crystal & symmetry & case & expt. & method & remark & static dielectric constant ε$_0$ \\
\hline
γ-Ca2SiO4 & Pnma & - & - & GGA-PBEsol & - & 8.2 \\
cubic perovskite RbMgCl$_3$ & - & (110) biaxial strain, ε = +1% & - & r²SCAN & - & 9.0 \\
Sn$_2$Nb$_2$O$_7$ & C2/m & - & - & r²SCAN & - & 46.7 \\
β-CdP2 & P43212 & - & - & r2SCAN+D4 & - & 10.6 \\
CsSnF$_2$Br & Cm & uniaxial [010] strain of -1.5% & - & GGA-PBEsol & - & 12.9 \\
SrPuO$_4$ & C2/m & - & - & r2SCAN and HSE06 & - & 14.5 \\
Y2MnFeO6 & P21/c & - & - & r2SCAN+U, with HSE06's ε∞ & - & 20.9 \\
BiInS3 & P21/m & - & - & r²SCAN & - & 37.0 \\
MgSe & Cm & - & - & r²SCAN & - & 6.7 \\
CaNb$_2$O$_6$ & P$\bar{3}$ & - & CaNb2O6 (Pbcn): static permittivity = 22.8 (298 K, component 11, at 5-500 kHz) & r2SCAN+U & - & 20.1 \\
LaAl3O6 & C2/c & - & - & r²SCAN & - & 10.7 \\
BeAl2O4 & Pnma & - & static permittivity = 8.93 (chrysoberyl) & r²SCAN & - & 8.8 \\
ZnAl$_4$As$_4$S & R3m & (0001) biaxial strain, ε = +1.6% & - & r²SCAN & - & 10.5 \\
fluorite-type SrCl2 & Fm-3m & - & static permittivity = 9.19 (298 K) & r2SCAN+rVV10 & - & 7.0 \\
SrMnPF & P4/nmm & - & - & r2SCAN and HSE06 & - & 12.1 \\
Cs$_3$Br$_2$Cl & Cmcm & - & - & r2SCAN+D4 & - & 5.3 \\
Ca$_4$LaO(BO$_3$)$_3$ & Cm & - & static permittivity = 14.3 (along b, free permittivity ε22) & r²SCAN & - & 11.4 \\
CuCoSnS$_4$ & Imma & - & - & r²SCAN & - & 14.9 \\
TaNO & C2/m & (001) biaxial strain, ε = -0.8% & - & r²SCAN & - & 32.2 \\
Rh2O3(II)-type In$_2$O$_3$ & - & [010] axis strained by +1.5%, remaining dimensions unchanged & - & GGA-PBEsol & doubtful & 15.2 \\